At the DFT-r2SCAN level, monoclinic Cu2Ni3O5 (copper nickel oxide) (space group #12) shows a density of 6.77 g/cc, a formation energy ΔEcp relative to the most competing phases of 22 meV/atom and a cohesive energy per atom of 4.58 eV/atom.
At the DFT-r2SCAN level, CuP2 (space group Pa-3) shows a maximum phonon frequency ω_max at the Gamma point (no NAC) of 431 cm⁻¹, a lowest optical phonon frequency of 113 cm⁻¹ and a root mean square phonon frequency ω_rms of 257 cm⁻¹. In experiments on CuP2 (monoclinic, P21/c), the highest zone-centre phonon is 496 cm⁻¹ (film, 300 K, Raman).
At the DFT-r2SCAN level, CsAsO3 (space group C2221) shows a density of 4.06 g/cc, a formation energy ΔEcp relative to the most competing phases of 18 meV/atom and a cohesive energy per atom of 4.07 eV/atom.
At the DD-r2SCANH with spin-orbit coupling level, tetragonal Ba2HfZrO6 (barium hafnium zirconium oxide) (space group #123) shows an offset of the lowest direct gap above the band gap computed with DD-r²SCANH of 0.14 eV.
At the PET-OMAD-S (machine-learned potential) level, α-Ti ((0001) in-plane biaxial strain of -3.6%, no out-of-plane cell relaxation) (remark: without LO-TO splitting) shows a highest-frequency Γ mode without LO–TO splitting of 250 cm⁻¹.
At the DFT-PBE level, tetragonal ordered Sc0.5Al0.5N (space group #115) (-0.75% equibiaxial strain in (100)) shows an average volume per atom of 12 Å³/atom.
According to r2SCAN+rVV10, orthorhombic Cd3MnTe4 (cadmium manganese telluride) (space group #62) has a net magnetic moment μ of 0.0 μB per atom.
According to DFT-PBEsol, In2AlP3 (space group I-4m2) has an enthalpy of formation of -0.3 eV/atom.
According to DFT-r2SCAN, tetragonal Ca-Mn-Pb compound CaMnPb (space group #129) has a theoretical VBM–CBM gap of 0.3 eV.
At the derived from harmonic phonons (r2SCAN+U, with PBE+U's Born charges) level, wurtzite MnO shows a harmonic volumetric phonon heat capacity ρc_v at 298 K calculated with r²SCAN+U of 2.56 MJ/(m³·K).
At the DFT-r2SCAN level, trigonal Ti4Ru5Sb2 (titanium ruthenium antimonide) (space group #164) shows a theoretical VBM–CBM gap of 0.1 eV.
At the DFT-r2SCAN level, tetragonal La-Cu-Hg compound La4CuHg3 (space group #123) shows a maximum local magnetic moment of 0.15 μB, a net magnetization of 0.04 T, a magnitude of the spin polarisation P at the Fermi energy of 13 % and an energy advantage of parallel spin alignment over the best alternative arrangement of 11 meV per magnetic atom.
According to DFT-PBEsol, L12 ScGa3 (space group #221) has an enthalpy of formation of -0.6 eV/atom.
According to DFT-PBEsol, rhombohedral LiRhO2 (lithium rhodium oxide) (space group #166) (in the LiCoO2 lattice) (remark: without LO-TO splitting) has a highest-frequency Γ mode without LO–TO splitting of 616 cm⁻¹.
According to DFT-PBE, Heusler TiFe2Sn has an average volume per atom of 14 Å³/atom. Measurements on TiFe2Sn (Fm-3m) find a volume of 13.96 Å³/atom (diffraction).
According to DFT-r2SCAN, orthorhombic NaOH (space group #57) has an enthalpy of formation of -1.4 eV/atom. Experimentally, NaOH (Cmcm) has a formation enthalpy of -425.61 kJ/mol (298.15 K).
According to DFT-r2SCAN, Mo2CuBe3 (space group Cmcm) has a density of 7.17 g/cc, a formation energy ΔEcp relative to the most competing phases of 21 meV/atom, a cohesive energy per atom of 4.66 eV/atom and a DOS at the Fermi level of 0.30 per eV per atom.
According to DFT-PBE, zinc-blende Si0.5Ge0.5 ((001) in-plane biaxial strain of -2.4%, no out-of-plane cell relaxation) has a lowest Γ-point phonon frequency excluding acoustic modes (imaginary reported as negative) of 417.7 cm⁻¹.
At the DFT-PBE level, tetragonal Th-Ni compound ThNi2 (space group #129) shows a density of 10.72 g/cc, a formation energy ΔEcp relative to the most competing phases of 43 meV/atom, a cohesive energy per atom of 5.68 eV/atom and a DOS at the Fermi level of 0.51 per eV per atom.
At the self-consistent phonons (a learned potential corrected by r2SCAN+rVV10, on DFT's structure as the potential relaxed it when warm) level, orthorhombic Rb2PdAs2 (rubidium palladium arsenide) (space group #63) (temperature: 600) shows a lowest temperature of dynamical stability from SCPH with an r2SCAN-corrected MLIP of 0.0 K.
At the r2SCAN+rVV10 with independent particles and HSE06's gap, at long wavelengths level, BaTeI (space group P21/c) shows a long-wavelength birefringence in the independent-particle approximation of 0.961 and a static refractive index in the independent-particle approximation of 2.85.
According to r2SCAN+U, triclinic CrReO4F2 (space group #1) has an average volume per atom of 12 Å³/atom.
According to r2SCAN+rVV10, trigonal K2PdC6Sb2 (space group #164) has an average volume per atom of 18 Å³/atom.
At the r2SCAN+rVV10 level, triclinic Bi6Cd3Te2Cl8 (space group #2) (non-spin-polarized) shows a density of 6.20 g/cc and a cohesive energy per atom of 2.69 eV/atom.
According to DFT-r2SCAN, tetragonal Ti-Mo-Pt compound TiMo5Pt2 (space group #115) has an electronic DOS in a window of about ±0.2 eV centered on the Fermi energy of 1.016 states/eV per atom.
According to r2SCAN+rVV10, trigonal ScZr2Po3Te3 (space group #162) has an average volume per atom of 32 Å³/atom.
At the DFT-r2SCAN level, MnP-type PdSn (non-spin-polarized) shows a shear modulus of 40 GPa.
According to DFT-PBEsol, Au3In (space group Pmmn) has an average volume per atom of 18 Å³/atom. In experiments on Au3In (Pmmn), the volume is 17.98 Å³/atom (diffraction).
According to DFT-r2SCAN, NaLiTiO3 (space group C2/m) has a bulk modulus B0 of 116 GPa.
At the DFT-r2SCAN level, monoclinic NaLaNb4O12 (sodium lanthanum niobium oxide) (space group #6) shows a net magnetic moment μ of 0.0 μB per atom.
According to DFT-r2SCAN, SrCu4As2 (space group R-3m) (-1% biaxial strain in the (0001) plane) has a unit cell dimension a of 4.120 Å, a unit cell dimension c of 23.77 Å, a density of 7.009 g/cc, a nearest-neighbor distance averaged over all atoms of 2.535 Å, a minimum first-shell distance around As of 2.434 Å and a d_max from As to its first coordination shell of 3.132 Å. In the lab, unstrained SrCu4As2 (R-3m) shows a = 4.203, c = 23.452 Å (diffraction).
According to DFT-PBE, tetragonal Sm-Zn compound SmZn4 (space group #139) has a density of 7.30 g/cc, a formation energy ΔEcp relative to the most competing phases of 8 meV/atom and a DOS at the Fermi level of 0.65 per eV per atom.